DFT results

- KBi₂Cl₇ (space group Cmmm, orthorhombic): r2SCAN+rVV10 volume 31.4 Å³/atom
- Ga2AlCrO6 (space group Cmc21): r2SCAN+U volume 9.9 Å³/atom
- Li₂Mn₃B₂O₇ (space group Cc, monoclinic): r2SCAN volume 9.5 Å³/atom
- half-Heusler lithium zinc phosphide: PBEsol volume 15.3 Å³/atom; vs experiment: volume 16.08 Å³/atom (diffraction)
- MgPt (space group P4/mmm, tetragonal): PBEsol volume 15.3 Å³/atom
- BAs (space group P-6m2): rev-vdW-DF2 volume 18.3 Å³/atom; vs experiment: BAs (F-43m): volume 13.63 Å³/atom (diffraction)
- HgF₂·2H₂O (space group C2/m, monoclinic): optB86b-vdW volume 10.2 Å³/atom
- LiEu₃N₂ (space group P3̄m1, trigonal): r2SCAN volume 22.5 Å³/atom
- ZnSiN2 (space group R3m), -1.5% biaxial strain in the (0001) plane: r2SCAN+D4 volume 10.1 Å³/atom
- LiI·H₂O (space group Amm2, orthorhombic): r2SCAN volume 18.8 Å³/atom
- TiRe (space group Pm3̄m, cubic): PBEsol volume 14.6 Å³/atom; vs experiment: volume 15.16 Å³/atom (diffraction)
- c-boron phosphide: PBE+D3(BJ) volume 11.4 Å³/atom; vs experiment: volume 11.77 Å³/atom (diffraction)
- NaLiTe (space group Pnma, orthorhombic): r2SCAN+rVV10 volume 24.1 Å³/atom; vs experiment: volume 25.07 Å³/atom (diffraction)
- Zr2Hg (space group I4/mmm): PBEsol volume 21.7 Å³/atom
- Li₁₂O₅(O₂) (space group Pmmm, orthorhombic): r2SCAN volume 8.3 Å³/atom
- Pb₂HgS₂I₂ (space group C2/m, monoclinic): r2SCAN+rVV10 volume 31.9 Å³/atom